Q: What does r²SCAN+rVV10 give for Ra2Ca2Bi2O in I4/mmm?
A: The bulk over shear modulus is 1.57, the longitudinal sound speed is 3.20 km/s, the transverse sound speed is 1.88 km/s, the mean sound speed is 2.08 km/s, the Debye temperature is 194 K and the minimum lattice thermal conductivity is 0.38 W/(m K).

Task: estimate the r2SCAN result for orthorhombic GeO in P212121.
Answer: bulk over shear modulus 1.58, longitudinal sound speed 3.41 km/s, transverse sound speed 2.00 km/s, mean sound speed 2.21 km/s, Debye temperature 265 K and minimum lattice thermal conductivity 0.66 W/(m K)

In the lab, CeRh3B2 (P6/mmm) shows a Debye temperature of 432 K (calorimetric, T^3 term of low-temperature specific heat).
Q: What does r2SCAN give for hexagonal CeRh3B2 in P6/mmm (remark: metallic, and in good metals electrons carry most of the heat)?
A: The bulk over shear modulus is 2.08, the longitudinal sound speed is 6.08 km/s, the transverse sound speed is 3.29 km/s, the mean sound speed is 3.67 km/s, the Debye temperature is 462 K and the minimum lattice thermal conductivity is 1.3 W/(m K).

Task: estimate the r2SCAN result for tetragonal Ca2NiAgN in P4/mmm (remark: metallic, and in good metals electrons carry most of the heat).
Answer: bulk over shear modulus 1.85, longitudinal sound speed 5.27 km/s, transverse sound speed 2.95 km/s, mean sound speed 3.29 km/s, Debye temperature 372 K and minimum lattice thermal conductivity 0.90 W/(m K)

Q: What does r2SCAN give for hexagonal LaNi2B in P6222 (remark: metallic, and in good metals electrons carry most of the heat)?
A: The bulk over shear modulus is 3.37, the longitudinal sound speed is 4.79 km/s, the transverse sound speed is 2.21 km/s, the mean sound speed is 2.49 km/s, the Debye temperature is 304 K and the minimum lattice thermal conductivity is 0.87 W/(m K).

Task: estimate the r2SCAN result for orthorhombic Y3RhIr2Ga2Sn in Amm2 (remark: metallic, and in good metals electrons carry most of the heat).
Answer: bulk over shear modulus 3.50, longitudinal sound speed 4.25 km/s, transverse sound speed 1.93 km/s, mean sound speed 2.18 km/s, Debye temperature 241 K and minimum lattice thermal conductivity 0.62 W/(m K)

Task: estimate the r2SCAN result for triclinic Y(SeO3)F in P-1.
Answer: bulk over shear modulus 1.51, longitudinal sound speed 4.17 km/s, transverse sound speed 2.48 km/s, mean sound speed 2.74 km/s, Debye temperature 322 K and minimum lattice thermal conductivity 0.79 W/(m K)

Q: What does r2SCAN give for hexagonal Y3Mg3PtGe2 in P-62m (remark: metallic, and in good metals electrons carry most of the heat)?
A: The bulk over shear modulus is 1.44, the longitudinal sound speed is 5.14 km/s, the transverse sound speed is 3.09 km/s, the mean sound speed is 3.42 km/s, the Debye temperature is 365 K and the minimum lattice thermal conductivity is 0.81 W/(m K).

Task: estimate the r²SCAN+rVV10 result for CsCu2NbTe4 in Pna21.
Answer: bulk over shear modulus 1.68, longitudinal sound speed 2.56 km/s, transverse sound speed 1.47 km/s, mean sound speed 1.64 km/s, Debye temperature 154 K and minimum lattice thermal conductivity 0.31 W/(m K)

Task: estimate the r2SCAN result for hexagonal Y2Ni7Al12 in P-6 (remark: metallic, and in good metals electrons carry most of the heat).
Answer: bulk over shear modulus 2.25, longitudinal sound speed 6.42 km/s, transverse sound speed 3.39 km/s, mean sound speed 3.79 km/s, Debye temperature 460 K and minimum lattice thermal conductivity 1.2 W/(m K)

Task: estimate the r2SCAN result for Ti5ZnIn4 in P4/mmm (remark: metallic, and in good metals electrons carry most of the heat).
Answer: bulk over shear modulus 1.58, longitudinal sound speed 5.19 km/s, transverse sound speed 3.04 km/s, mean sound speed 3.37 km/s, Debye temperature 380 K and minimum lattice thermal conductivity 0.90 W/(m K)

Task: estimate the r2SCAN result for AuZn5 in P-62m (remark: metallic, and in good metals electrons carry most of the heat).
Answer: bulk over shear modulus 2.02, longitudinal sound speed 4.30 km/s, transverse sound speed 2.35 km/s, mean sound speed 2.62 km/s, Debye temperature 320 K and minimum lattice thermal conductivity 0.84 W/(m K)